With r2SCAN, we obtain for alpha-Ti in P63/mmc an E_form of 0.02 eV per atom.
Calculations on Ba3Al3P5 in R-3c with r2SCAN+rVV10 yield an E_form of -1.12 eV per atom.
Calculations on CaB2S3O13 in P21/m with r2SCAN yield an E_form of -1.96 eV per atom.
Calculations on Zr2Ga in I4/mcm with OFR2 yield an E_form of -0.52 eV per atom. In experiments on it, the formation enthalpy is -160 kJ/mol (by direct synthesis calorimetry).
Calculations on α-ZrW2O8 with RPBE yield an E_form of -2.42 eV per atom.
With MS2, we obtain for Ba3Er2P4S16 in Pbcn an E_form of -1.30 eV per atom.
With PBEsol, we obtain for RhCu4Al5 in P4/mmm an E_form of -0.36 eV per atom.
Calculations on CaCO3 in C2/m with SevenNet-0 (machine-learned potential) yield an E_form of -2.27 eV per atom. Experimentally, CaCO3 (limestone (calcite), R-3c) has a formation enthalpy of -1206.9 kJ/mol, or -2.5017 eV/atom (298.15 K).
With r2SCAN, we obtain for ScCrB4 in Pbam an E_form of -0.74 eV per atom.
With PET-OMat-S (machine-learned potential), we obtain for Cr5Ta in P6/mmm an E_form of 0.24 eV per atom.
Calculations on MoTcBr7 in C2/m with r2SCAN+rVV10 yield an E_form of -0.65 eV per atom.
With r2SCAN, we obtain for RbZnBi in P4/nmm an E_form of -0.34 eV per atom.